Computed values

Compound; Symmetry; System; Functional; Remark; Result; lab value
BaAgIn₂; No. 63; -; DFT-r2SCAN; -; "In-site Vzz 6.84 ×10²¹ V/m²; EFG asymmetry parameter η at the In site 0.80; In NQCC (absolute value) 128 MHz; highest zero-field quadrupole resonance frequency of the In nuclei 20.1 MHz"; -
Ni₂Al; No. 62; -; DFT-r2SCAN; -; "real part of the dielectric function at 633 nm -6.0; imaginary part of the relative permittivity at 633 nm 13"; -
Y₂Ga; No. 140; -; DFT-r2SCAN; -; net spin moment 0.00 μ_B/atom; -
GaSbO₄ (gallium antimonate); No. 109; temperature: 300, bands: hse06, carriers: electrons, doping: 19; derived from HSE06 and from r2SCAN's bands fitted to HSE06's (with spin-orbit coupling); -; calculated electronic band gap Eg with SOC included 2.84 eV; -
Ta₃WMo₄; No. 123; -; DFT-r2SCAN; -; "average Ta Bader charge 0.58 e; average W Bader charge -0.11 e; average Mo Bader charge -0.41 e"; -
GaAlS₃; No. 161; -; DFT (LDA); -; lowest Γ-point phonon frequency excluding acoustic modes (imaginary reported as negative) 108.9 cm-1; -
perovskite strontium hafnium sulfide; -; substitutional lanthanum impurity at the strontium site, in the growth limit that most favours this defect; r2SCAN with HSE06 band edges; -; "formation energy at the VBM for charge state +1 -2.23 eV; formation energy at the VBM for charge state 0 0.09 eV"; -
SrCu₂GaSn; No. 44; -; DFT-r2SCAN; -; formation enthalpy -0.28 eV per atom; -
Rb₂Na₂TiSe₄; No. 21; -; DFT-HSE06; -; calculated band gap Eg 2.93 eV; -
BiScTe3; R3m; -; HSE06+D3; -; net spin moment 0.00 μ_B/atom; -
monoclinic aluminum orthoniobate; No. 12; +2% (001) biaxial strain; DFT-PBEsol; -; total (electronic + ionic) dielectric constant 15.3; unstrained AlNbO4 (C2/m): static permittivity 12 (ceramic, microwave frequency)
Sc₆As₅S; No. 12; -; DFT-r2SCAN; -; "shear modulus 65.1 GPa; Young's modulus E 159 GPa; transverse contraction ratio 0.22; theoretical density 4.67 g/cm³; bulk modulus (K) 93.9 GPa; universal anisotropy index A^U 0.29"; -
CuAu₂SnTe₄; No. 121; -; r2SCAN+rVV10; -; calculated electronic band gap Eg with SOC included 0.00 eV; -
Sc₂Cu₂GeSn; No. 156; -; DFT-HSE06; -; DOS near EF (about ±0.2 eV) 0.122 states/eV per atom; -
ZrMo₂O₈ (zirconium(IV) molybdate); No. 164; -; optB88-vdW; doubtful: it relaxed to a cell whose proportions differ from the given one's by over 8%; V/N 14.8 Å³ per atom; ZrMo2O8 (C2/c): volume 13.00 Å³/atom (diffraction)
Sc6AgAl2; P42/mnm; -; DFT-r2SCAN; -; electron count per formula unit in the interstitial region 0.19; -
Aurivillius-phase BBN; -; -; DFT-r2SCAN; -; V/N 13.7 Å³ per atom; -
BaTe₂ (barium ditelluride); No. 140; substitutional selenium impurity at the tellurium site; r2SCAN+rVV10 with HSE06 band edges; -; "acceptor ionization energy (0/−1) 1.00 eV; (0/−1) CTL below the CBM 0.12 eV"; -
CsSb(PO₄)₂; No. 147; substitutional nitrogen impurity at the oxygen site, 6g site at (0.06, 0.35, 0.37); DFT-HSE06; -; "(+1/0) CTL above the VBM 0.67 eV; donor ionization energy (+1/0) 4.57 eV; acceptor ionization energy (0/−1) 2.52 eV; (0/−1) CTL below the CBM 2.71 eV"; -
cotunnite (plumbous chloride); -; at p = 4 GPa; DFT-r2SCAN; -; "unit-cell parameter a 7.343 Å; b 4.435 Å; unit-cell parameter c 8.862 Å; theoretical density 6.401 g/cm³; ⟨dNN⟩ 2.868 Å; minimum first-shell coordination distance d_min of Pb 2.851 Å"; "PbCl2 (Pnma): a = 7.605 Å (compiled crystal data, on the paper's own axes); PbCl2 (cotunnite, Pnma) at ambient pressure: density 5.9 g/cm³"
HfZrCN; No. 119; -; DFT-HSE06; -; DOS near EF (about ±0.4 eV) 0.199 states/eV per atom; -
V₄AuAlC₂; No. 187; -; DFT-r2SCAN; metallic, and in good metals electrons carry most of the heat; "κe (Wiedemann–Franz, 300 K) 28 W m⁻¹ K⁻¹; bulk modulus divided by modulus of rigidity 1.68; speed of longitudinal sound waves 6.75 km s⁻¹; transverse elastic wave velocity vt 3.89 km s⁻¹; average sound speed v_avg 4.32 km s⁻¹; Debye temperature TD 560 K; minimum lattice thermal conductivity 1.5 W m⁻¹ K⁻¹"; -
BaSrMgAs₂; No. 36; -; r2SCAN+rVV10; -; "shear modulus 23.3 GPa; Young's modulus E 58.4 GPa; transverse contraction ratio 0.25; theoretical density 4.38 g/cm³; bulk modulus (K) 38.6 GPa; universal anisotropy index A^U 0.56"; -
Cs2YBi; Cmcm; -; DFT-r2SCAN; -; "spin polarization of the current (negative for minority spin) -3 %; minimum plasma frequency over all directions 0.70 eV; free-carrier plasma frequency along the direction where it is highest 2.81 eV; resistivity scaling figure of merit ρ0 × λ 38.4 10⁻¹⁶ Ω m²; ρ × λ (best axis) 24.9 10⁻¹⁶ Ω m²; ρ0λ along the worst transport axis 335.9 10⁻¹⁶ Ω m²"; -
Rb₂TiAs₂; No. 72; -; r2SCAN+rVV10; -; formation enthalpy -0.80 eV per atom; -
MgZn3O4; P-4m2; -; G0W0+BSE; -; refractive index n at 589 nm with electron-hole interaction 1.944; -
MgVPd₆; No. 123; -; DFT-r2SCAN; -; "average atomic basin volume of magnesium from Bader analysis 5.4 Å³; average atomic basin volume of vanadium from Bader analysis 9.9 Å³; average atomic basin volume of palladium from Bader analysis 17.2 Å³"; -
CsMnP; No. 129; -; r2SCAN+rVV10; -; net spin moment 0.00 μ_B/atom; -
MnV2Te6; C2/m; -; r2SCAN+rVV10; -; "shear modulus 17.5 GPa; Young's modulus E 45.0 GPa; transverse contraction ratio 0.29; theoretical density 6.51 g/cm³; bulk modulus (K) 33.2 GPa; universal anisotropy index A^U 1.7"; -
YSbF₈; No. 11; -; DFT-r2SCAN; -; "average on-site force constant of Y 235 N/m; average on-site force constant of Sb 804 N/m; average on-site force constant of F 153 N/m"; -
BaMnAs2O8; C2/m; (100) surface, 8.1 Å film; DFT-r2SCAN; not the ground state; surface energy 1.39 J/m^2; -
Mn₃CoNi₄; No. 123; +3% (001) biaxial strain; MEAM (force field); -; "total energy per atom referenced to zero strain 11.61 meV per atom; half-trace of the in-plane stress tensor (compression negative) 5.162 GPa"; -